Calculated properties

formula & space group & case & method & remark & result & measured \\
\hline
SbGa3N2P2 & P3m1 & - & MACE-MPA-0 (machine-learned potential) & - & mean atomic volume 16.7 Å³ per atom & - \\
Na3LiCl2I2 & C2, no. 5 & - & HSE06+BSE & - & Eb (lowest direct exciton) 0.827 eV; lowest dipole-allowed exciton energy 4.002 eV; refractive index n at 589 nm with electron-hole interaction 1.824 & - \\
Ga4VO8 & C2/m & - & r²SCAN+U & - & B/G 2.16; longitudinal sound velocity 7.30 km s⁻¹; shear sound velocity 3.90 km s⁻¹; average sound velocity 4.36 km s⁻¹; ΘD 583 K; κ_min 1.7 W/(m K) & - \\
In2Se3 & Cm & start: HSE06 & GW (G0W0@HSE06) & - & calculated bandgap energy 1.50 eV & In2Se3 (alpha, 3R rhombohedral, R3m): band gap = 1.42 eV (single crystal, UV-vis absorption) \\
NpOS & P4/nmm, no. 129 & (100) slab, film 3.7 angstroms in thickness & DFT (r2SCAN) & doubtful & mean density of states in a window of roughly ±0.2 eV centred on EF 0.338 states/eV per atom; spin polarization near the Fermi level 100 % & - \\
C11H9CeN2O7 & P-1, no. 2 & - & r²SCAN+rVV10 & - & in-plane electron effective mass 7.0 m_0; electron DOS effective mass 5.9 m_0; CB effective density of states at 300 K 3.6e+20 per cm³; separation between the lowest conduction band and the next one of the same spin 0.00 eV; separation between Ec↑ and Ec↓ 0.12 eV; hole DOS effective mass 20 m_0 & - \\
CsRbNpBr6 & P-31c & - & r²SCAN+U & - & Np-projected spin moment magnitude from a calculation with spin-orbit coupling 2.84 Bohr magnetons; net spin moment μS from a spin-orbit calculation 2.88 μB per formula unit & - \\
Zn3Al2S5Se & R3 & -0.5% biaxial strain in the (0001) plane & MACE-MPA-0 (machine-learned potential) & - & strain-induced change in total energy 0.351 meV atom⁻¹; average in-plane stress (tensile positive) -0.516 GPa & - \\
InAlAsSb & Pmm2, no. 25 & +1.2% [010] uniaxial strain & DFT-PBEsol & doubtful: the gap is so narrow that the bands may be crossed or inverted & calculated bandgap energy 0.11 eV & - \\
BiScS3 & Pnma, no. 62 & - & r²SCAN+rVV10 & - & density ρ 5.01 g/cm^3; cohesive energy (E_coh) 4.51 eV/atom & - \\
Mg2Cd5Te7 & Imm2, no. 44 & - & DFT-PBEsol & - & mean atomic volume 33.9 Å³ per atom & - \\
TlCaTeI & R3m, no. 160 & - & r²SCAN+rVV10 & - & effective mass of electrons 1.20 m_0 & - \\
CaGeF6 & R-3 & - & DFT (r2SCAN) & - & size of the Ge NMR quadrupolar coupling CQ 1.45 MHz; highest-frequency Ge NQR line 0.242 MHz; principal component of the electric field gradient at the fluorine site 14.1 ×10²¹ V/m²; F-site field-gradient asymmetry parameter 0.07 & - \\
TiVIr6 & P-6m2, no. 187 & at a pressure of 20 GPa & hybrid DFT (HSE06) & - & calculated bandgap energy 0.00 eV & - \\
rock-salt CaTe & Fm-3m & - & r²SCAN+rVV10 and r²SCAN & - & Fröhlich polaron constant α of conduction electrons 1.12; electron-polaron binding energy Eb 31 meV; electron-polaron mass m_pol 0.45 m_0; Fröhlich electron-phonon coupling parameter for holes 1.20; E_bind of the hole polaron 34 meV; hole effective mass including the polaron correction 0.70 m_0 & - \\
PoTeSe4 & P2/m, no. 10 & - & HSE06+D3(BJ) & - & calculated bandgap energy 0.63 eV & - \\
ZnGaAl2 & P63/mmc, no. 194 & - & DFT (r2SCAN) & - & Zn 3d partial density of states at the Fermi level per eV per Zn atom 0.012; Ga 4s partial density of states at the Fermi level per eV per Ga atom 0.15; Ga 4p partial density of states at the Fermi level per eV per Ga atom 0.22; Al 3p partial density of states at the Fermi level per eV per Al atom 0.23 & - \\
Zr3BS2 & C2/m, no. 12 & - & DFT (r2SCAN) & - & average QTAIM atomic volume of Zr 13.8 Å³; average QTAIM atomic volume of B 17.0 Å³; average QTAIM atomic volume of S 22.3 Å³ & - \\
K3Ni2AsO6 & C2/m, no. 12 & - & r²SCAN+U shifted to the HSE06 gap & - & long-wavelength refractive index 1.88; ε∞ 3.53; refractive index at a wavelength of 589 nm 1.91; Δn(λ → ∞) 0.071; birefringence (λ = 589 nm) 0.080; Abbe number 38 & - \\
triplatinum tetroxide & Pm-3n, no. 223 & - & DFT (r2SCAN) & - & vib. free energy (50 K) 67 meV atom⁻¹; vib. free energy (100 K) 65 meV atom⁻¹; vib. free energy (200 K) 54 meV atom⁻¹; vib. free energy (298 K) 35 meV atom⁻¹; vib. free energy (600 K) -59 meV atom⁻¹; vib. free energy (1000 K) -238 meV atom⁻¹ & - \\
Al2TiV2O10 & P21/m, no. 11 & - & r²SCAN+U & - & shear modulus of elasticity 78 GPa; modulus of elasticity 198 GPa & - \\
nickel polonide & P63/mmc, no. 194 & - & DFT (r2SCAN) & - & reflectance dip wavelength 440 nm; reflectance at the dip 42 % & - \\
Hf2NbMn3 & Amm2 & - & DFT (r2SCAN) & - & Nb-projected spin moment magnitude from a calculation with spin-orbit coupling 0.19 Bohr magnetons & - \\
SrCaMnSe3 & Cmcm & I substituting for Se (6-fold site), 1 in 18 & DFT (r2SCAN) & not the ground state & substitution energy 2.05 eV & - \\
Y2RhSi3 & P63/mmc, no. 194 & tantalum-for-yttrium substitution (next to 12 Si), site fraction 1/8 & DFT (r2SCAN) & - & mean density of states in a window of roughly ±0.4 eV centred on EF 0.289 states/eV per atom & - \\
Ca3UO6 & R-3 & - & r²SCAN (on a learned potential's structures, which DFT didn't relax again where its forces were small, with any size correction from that potential's own relaxations) & - & Em (Cu_i, lowest-barrier path) 0.766 eV & - \\
Pt2CuAl5 & Pm, no. 6 & - & DFT-PBEsol & - & lowest optical phonon frequency at Γ (imaginary shown as negative) 72.80 1/cm; λ 0.455; electronic mean free path at T = 300 K 7.890 nm & - \\
Nb2B3(010) grown on Cu3NbSe4(110) & - & - & r²SCAN+rVV10 & this method failed a lab check: work of separation & work of interfacial separation 2.41 J m-2 & - \\
glassy Si3N4 & - & platinum-for-silicon substitution, ⟨…⟩ over sites & hybrid DFT (HSE06) & this method failed its lab check in oxides; a learned potential made the glass; the carrier often lies away from the defect & (+1/0) charge transition level above the VBM 0.52 eV; donor ionization energy (+1/0) 3.68 eV; (+1/−1) charge transition level above the VBM 0.86 eV; (+1/−1) charge transition level below the CBM 3.35 eV & - \\
CuAu(101) bonded to orthorhombic perovskite-type LaInO3(100) & - & - & r²SCAN+rVV10 & - & interfacial separation 1.69 Å & - \\
Zr2IrPd5 & P4/mmm, no. 123 & - & DFT (r2SCAN) & - & calculated bandgap energy 0.00 eV & - \\
Sr5Al2As6 & Pbam, no. 55 & - & hybrid DFT (HSE06) & - & calculated bandgap energy 0.83 eV & - \\